DFT results

DFT-r2SCAN predicts that Ni4NdB (P6/mmm) (remark: 4f moments left out) has a net magnetization of 0.00 μB per atom. When Ni4NdB (phase not stated) is measured, the saturation moment per atom is 0.283 μB. DFT-r2SCAN predicts that Ar2KVF6 (Fm-3m) (spin-restricted) has a formation energy per atom of -2.46 eV atom⁻¹. DFT-r2SCAN predicts that LaSb2O4Cl (P4/mmm) has a cell volume per atom of 16.8 A^3/atom. DFT-PBEsol gives Na (P63/mmc) a basal-plane ρe-ph at 300 K of 3.411 uOhm cm, a c-axis ρe-ph at 300 K of 3.639 uOhm cm, an electron-phonon mass enhancement parameter λ of 0.185 and an average distance an electron travels between collisions at 300 K of 40.09 nm. Measurements on Na (Im-3m) find a resistivity of 4.35 μΩ cm (conductivity) and an electron–phonon coupling constant of 0.16 (recommended thermodynamic lambda). Measurements on Na (bcc, Im-3m) find a resistivity of 4.2 μΩ cm (273 K). DFT-PBE gives lithium calcium germanate (I-42m) a formation energy per atom of -2.25 eV atom⁻¹. r²SCAN+D4 predicts that SiPH6I (Cm) (element: I) has an I EFG Vzz of 62.03 10²¹ V/m², an I quadrupolar asymmetry parameter ηQ of 0.01, a CQ(¹²⁷I) of 1031.9 MHz and a ¹²⁷I NQR frequency ν2 (±3/2 ↔ ±5/2) of 309.6 MHz. r²SCAN+rVV10 predicts that Zn3Cs2TeS3 (Cm) has a formation energy per atom of -1.08 eV atom⁻¹. r²SCAN+U+rVV10 gives InMnI3 (P-6c2) a ρ of 4.90 g/cm^3 and a signed distance to the hull of all other phases (positive above) of 78 meV atom⁻¹. PET-OMAD-S (machine-learned potential) predicts that BaMg2P2 (P-3m1) has a bulk modulus B0 of 54 GPa. r²SCAN+rVV10 gives SrBaCs2I6 (P21/c) a cell volume per atom of 50.3 A^3/atom. HSEsol predicts that Cu3Cs3Sb2 (R-3m) has a calculated smallest direct gap of 1.88 eV, a ρ of 5.11 g/cm^3 and a signed distance to the hull of all other phases (positive above) of 30 meV atom⁻¹. DFT-HSE06 predicts that SbAsF6 (Fdd2) has a calculated bandgap of 6.03 eV. r²SCAN+SOC predicts that tetragonal diplatinum silicide (P = 2.5 GPa) has a DOS within ~0.2 eV of EF of 0.253 states/eV per atom and a mean Fermi speed of 9.863 10⁵ m/s. DFT-r2SCAN gives lithium iron dioxide (Pnnm) a maximum local moment m_max of 3.80 μ_B, a μ0M of 0.00 T and a magnetic energy difference ΔE = E_other − EFM (lowest-energy other order) of -282 meV per magnetic atom. Experiment gives LiFeO2 (tetragonal, I41/amd) an ordered moment of 4.5 μB (for Fe, 77 K). DFT-r2SCAN predicts that AlLaSi2 (P-3m1) has a bulk resistivity at room temperature of 28.6 uOhm cm. DFT-PBEsol predicts that half-Heusler PdTiGe (P = 5 GPa) has a calculated bandgap of 0.74 eV. rev-vdW-DF2 predicts that BSF (P3m1) has a net magnetization of 0.00 μB per atom. DFT-PBEsol predicts that Sn2LaKO6 (P4/mmm) (uniaxial [001] strain of +3%) has a reciprocal of the direction-averaged inverse hole effective mass of 1.790 m_0, a strain-induced change in total energy of 8.373 meV atom⁻¹ and a stress along the uniaxial loading direction (positive for tension) of 6.603 GPa. DFT-PBEsol predicts that thallium gallium selenide (I4/mcm) has a lowest ω_opt(Γ) (< 0 if imaginary) of 18.97 cm^-1. PBE+U gives CrNbVO6 (P42nm) a ρ of 5.00 g/cm^3. DFT-r2SCAN predicts that Ba(OH)2·H2O (Cm) has a formation energy per atom of -1.55 eV atom⁻¹. As measured, Ba(OH)2(H2O) (phase not stated) has a formation enthalpy of -1.621 eV/atom (298 K). DFT-PBEsol predicts that Al2InNAs2 (I-4m2) ((001)-plane biaxial strain: +1%) has a cell volume per atom of 19.1 A^3/atom. MACE-MPA-0 (machine-learned potential) gives hafnium diphosphide (P6/mmm) a lowest ω_opt(Γ) (< 0 if imaginary) of 83.98 cm^-1. DFT-r2SCAN predicts that CaI2·H2O (Imm2) has a ρ of 3.61 g/cm^3, a signed distance to the hull of all other phases (positive above) of 42 meV atom⁻¹ and a cohesive energy per atom of 3.45 eV atom⁻¹. DFT-r2SCAN predicts that BaF2 (P42/mnm) has a ρ of 4.07 g/cm^3 and a cohesive energy per atom of 5.30 eV atom⁻¹. Experiment gives BaF2 (Fm-3m) a cohesive energy of 366.7 kcal/mol. Experiment gives BaF2 (phase not stated) a density of 4.89 g/cm³ (cubic). r²SCAN+rVV10 predicts that caesium metagermanate (C2/m) has a lowest Γ-point optical vibrational wavenumber of 33 cm^-1 and a maximum phonon frequency ω_max at Γ (with NAC) of 833 cm^-1. PBE+D3(BJ) gives neutral selenium on the tungsten site (Se_{W}) (site 1 of 2) in MoW2NbSe8 (Pmm2) (24-atom supercell, elemental reference states) an energy of formation of 4.39 eV. PET-OMAD-S (machine-learned potential) gives rhombohedral elemental antimony (R-3m) a bulk modulus B0 of 38 GPa. Experimentally, it has a bulk modulus of 38.3 GPa (298 K). DFT-PBE gives columbium a formation energy per atom of 0.00 eV atom⁻¹. r²SCAN+rVV10 predicts that WOSCl (C2) has a net magnetization of 0.00 μB per atom. EAM (force field) predicts that Au (Fm-3m) has a cell volume per atom of 17.0 A^3/atom. Experiment gives it a volume of 16.88 Å³/atom (293 K, diffraction). RPBE+SOC predicts that WC-type vanadium(III) nitride has a calculated bandgap of 0.00 eV. In experiments on VN (NaCl type, Fm-3m), the band gap is 0 eV (a metal, no gap).